{"formula": "BaZnSb2", "sg": "I4/mmm, No. 139", "xc": "HSE06", "computed E_gap [eV]": 0.00}
{"formula": "Ba2BeIn2Se6", "sg": "Cc, No. 9", "xc": "HSE06", "computed E_gap [eV]": 1.98}
{"formula": "Rb3Sm2ErTe6", "sg": "C2/m, No. 12", "xc": "HSE06", "remark": "4f levels left out", "computed E_gap [eV]": 1.92}
{"formula": "KAlBi", "sg": "P21/m", "xc": "r2SCAN", "computed E_gap [eV]": 0.00}
{"formula": "ordered Cd0.25Zn0.75Sb2", "sg": "P2_1, No. 4", "xc": "HSE06", "computed E_gap [eV]": 1.25}
{"formula": "RbNa4Br5", "sg": "C2/m", "xc": "r²SCAN+rVV10", "computed E_gap [eV]": 4.79}
{"formula": "chalcopyrite CuBS2", "xc": "HSE06", "computed E_gap [eV]": 2.76, "lab value": "band gap 3.61 eV (powder, UV-Vis diffuse reflectance)"}
{"formula": "CaNi2AlSi", "sg": "I-4m2", "case": "on the lattice of CaNi2AlGa", "xc": "r2SCAN", "computed E_gap [eV]": 0.00}
{"formula": "KAgIrF6", "sg": "P312, No. 149", "xc": "HSE06", "computed E_gap [eV]": 2.02}
{"formula": "IrLiIn2", "sg": "Fm-3m, No. 225", "case": "with the lattice vectors of IrRhIn2", "xc": "M06-SX", "computed E_gap [eV]": 0.00}
{"formula": "Ba2MgP2", "sg": "Cmc2_1, No. 36", "xc": "SCAN0", "computed E_gap [eV]": 2.44}
{"formula": "CrMoN2", "sg": "P4/mmm, No. 123", "xc": "HSE06", "remark": "doubtful", "computed E_gap [eV]": 0.00}
{"formula": "Hf4Ga2BC", "sg": "R3m", "case": "1 + 1 superlattice", "xc": "r2SCAN", "computed E_gap [eV]": 0.00}
{"formula": "Ba2CaAu", "sg": "R3m, No. 160", "xc": "r²SCAN+SOC", "computed E_gap [eV]": 0.00}
{"formula": "NpBrClF", "sg": "R3m, No. 160", "xc": "HSE06", "computed E_gap [eV]": 3.47}
{"formula": "La2FeC2", "sg": "Pnma", "xc": "r2SCAN", "computed E_gap [eV]": 0.00}